Task: estimate the r2SCAN meta-GGA result for intermetallic Sr2Cu2In (Immm, No. 71).
Answer: compression modulus 42 GPa

Q: What does r2SCAN meta-GGA give for bismuth oxide (P23, No. 195)?
A: The compression modulus is 43 GPa.
Experiment gives Bi2O3 (alpha, monoclinic, P21/c) a bulk modulus of 85.4 GPa (powder, 300 K, high-pressure synchrotron XRD).